{"formula": "rhombohedral CuPtSr₂", "sg": "#160", "case": "in the Sr₂NiCu lattice", "xc": "SCAN+rVV10", "near-Fermi-level density of states (DOS, window half-width ≈ 0.2 eV) [states/eV per atom]": 0.719, "Fermi-surface average of v_F [10⁵ m/s]": 4.260}
{"formula": "monoclinic Sn₄Nd₂La₃", "sg": "#14", "case": "(100) face", "xc": "r2SCAN+rVV10", "WF [eV]": 4.25}
{"formula": "tetragonal CrW₃Ta₄", "sg": "#123", "xc": "DFT-r2SCAN", "volume-normalised absorption cross-section of a small spherical particle in water over 400–700 nm [μm²/μm³]": 13, "volume-normalised absorption cross-section of a small spherical particle in water over 700–1350 nm [μm²/μm³]": 5.2}
{"formula": "monoclinic mercurous azide", "sg": "#14", "case": "at p = 1 GPa", "xc": "HSE06+D3", "lattice constant a [Å]": 3.625, "unit-cell edge length b [Å]": 12.46, "c [Å]": 6.221, "calculated density [g/cm3]": 6.129, "mean nearest-neighbour distance [Å]": 1.416, "minimum first-shell coordination distance d_min of Hg [Å]": 2.172, "experiment": "HgN3 (P21/c): a = 3.579 Å (diffraction, on the paper's own axes)"}
{"formula": "orthorhombic VFr₂S₂", "sg": "#72", "xc": "r2SCAN+rVV10", "mean Fr Bader volume [Å^3]": 42.2, "mean V Bader volume [Å^3]": 12.8, "mean S Bader volume [Å^3]": 34.5}
{"formula": "wurtzstannite HgCu₂GeS₄", "xc": "DFT-r2SCAN", "upper limit of the phonon spectrum [cm^-1]": 392, "zone-center wavenumber ν_LO of the highest longitudinal mode [cm^-1]": 392, "⟨ω_ph⟩ [cm^-1]": 193, "Debye temperature from the mean lattice vibrational frequency [K]": 369, "largest gap in the phonon spectrum [cm^-1]": 56, "ZPE [meV per atom]": 35.8}
{"formula": "Sc6TeO12", "sg": "R-3", "case": "Te on Sc's site", "xc": "DFT-HSE06", "transition level ε(+3/+1) measured from the VBM [eV]": 2.08, "transition level ε(+3/+1) measured down from the CBM [eV]": 3.32}
{"formula": "Hg0.75Mn0.25Se", "sg": "F-43m", "case": "random alloy", "xc": "r2SCAN+rVV10", "mixing energy per atom (ΔE_mix) [meV per atom]": 8.1, "regular-solution interaction parameter [eV per shared site]": 0.086, "net magnetic spin moment μ_spin [μB per atom]": 0.00, "calculated density [g/cm3]": 7.25, "relative volume deviation from Vegard's law [%]": 0.0}
{"formula": "tetragonal potassium hexabromotellurate", "sg": "#128", "xc": "r2SCAN+rVV10", "electron mass m* in the basal (ab) plane [mₑ]": 0.70, "conduction-band effective mass along c [mₑ]": 0.54}
{"formula": "monoclinic ZnCu₂SiSe₂S₂", "sg": "#5", "case": "600 K", "xc": "DFT-r2SCAN", "κ_L,a [W/mK]": 2.6, "lattice thermal conductivity along the b axis [W/mK]": 2.6, "κ_L,c [W/mK]": 2.6}
{"formula": "ZrCr2Al5", "sg": "I4/mmm", "xc": "DFT-r2SCAN", "logarithmic volume derivative of the magnetic moment": 0.88, "K [GPa]": 107}
{"formula": "monoclinic ordered Hg₀.₂Zn₀.₈Te", "sg": "#4", "case": "(001) face", "xc": "r2SCAN+rVV10", "surface energy per unit area [J/m2]": 0.35}
{"formula": "orthorhombic PdCoCsF₆", "sg": "#74", "xc": "r2SCAN+U", "electron effective mass m* [mₑ]": 8.10}
{"formula": "Gd5As2O10I", "sg": "C2/m", "case": "at 600 K", "xc": "DFT-r2SCAN", "ω at 50% κ_ph accumulation (100 nm grains) [cm^-1]": 66, "ω at 90% κ_ph accumulation (100 nm grains) [cm^-1]": 466}
{"formula": "NaCl-type holmium nitride", "xc": "DFT-r2SCAN", "remark": "without LO-TO splitting", "highest-frequency Γ mode without LO–TO splitting [cm^-1]": 171}
{"formula": "Sr3(BO3)2", "sg": "Pnnm", "xc": "DFT-r2SCAN", "E_hull [meV per atom]": 59, "atomization energy per atom [eV/atom]": 6.20, "calculated density [g/cm3]": 3.95}
{"formula": "orthorhombic HgZnMg₂Se₂Te₂", "sg": "#38", "xc": "MACE-MPA-0 (machine-learned potential)", "S-wave velocity of the polycrystalline material [km s⁻¹]": 1.771, "Debye temperature derived from elastic moduli [K]": 189.1}
{"formula": "In₂₄.₈Zn₈.₉W₅O₆₁.₂ glass", "xc": "r2SCAN+rVV10", "remark": "a learned potential made the glass", "harmonic specific heat at 100 K [J/(g K)]": 0.172, "harmonic specific heat at 150 K [J/(g K)]": 0.244, "harmonic specific heat at 200 K [J/(g K)]": 0.299, "harmonic specific heat at 250 K [J/(g K)]": 0.338, "harmonic specific heat at 300 K [J/(g K)]": 0.367, "harmonic specific heat at 400 K [J/(g K)]": 0.403}
{"formula": "cubic cadmium hexafluorozirconate", "sg": "#225", "xc": "DFT-r2SCAN", "electron density-of-states effective mass [mₑ]": 0.70, "conduction band effective density of states N_c at 300 K [cm^-3]": 1.5e+19, "energy of the next conduction band above the lowest one [eV]": 0.57, "hole eff. mass [mₑ]": 1.2, "hole DOS mass m_dh [mₑ]": 11, "300 K effective density of valence-band states N_V [cm^-3]": 9.6e+20}
{"formula": "orthorhombic Ga₃Zn₂Ba₃", "sg": "#63", "xc": "DFT-r2SCAN", "CIE L*": 75, "CIE a*": 3, "CIELAB yellow-blue coordinate b*": -4, "C* (CIELAB color)": 5}
{"formula": "CuNi2Co3S8", "sg": "R3m", "xc": "DFT-r2SCAN", "magnetization M [μB per atom]": 0.00}
{"formula": "tetragonal calcium magnesium silicide", "sg": "#129", "xc": "DFT-r2SCAN", "V_zz(Ca) [×10²¹ V/m²]": 0.72, "calcium electric field gradient (EFG) asymmetry parameter": 0.00, "abs(C_Q) for Ca [MHz]": 0.712, "maximum calcium nuclear quadrupole resonance (NQR) frequency [MHz]": 0.153, "V_zz(Mg) [×10²¹ V/m²]": -0.162, "magnesium electric field gradient (EFG) asymmetry parameter": 0.00}
{"formula": "tetragonal rhenium nitride tetrachloride", "sg": "#79", "xc": "r2SCAN+rVV10 shifted to the HSE06 gap", "RI (long-wavelength limit)": 2.49, "optical dielectric constant": 6.19, "RI at 589 nm": 3.97, "birefringence in the long-wavelength limit": 0.346, "refractive-index anisotropy at 589 nm": 2.071, "energy at which direct absorption first reaches 1 per micrometre [eV]": 2.09}
{"formula": "monoclinic PuTl₂Rb₃O₆", "sg": "#12", "xc": "r2SCAN+U", "formation energy [eV/atom]": -1.77}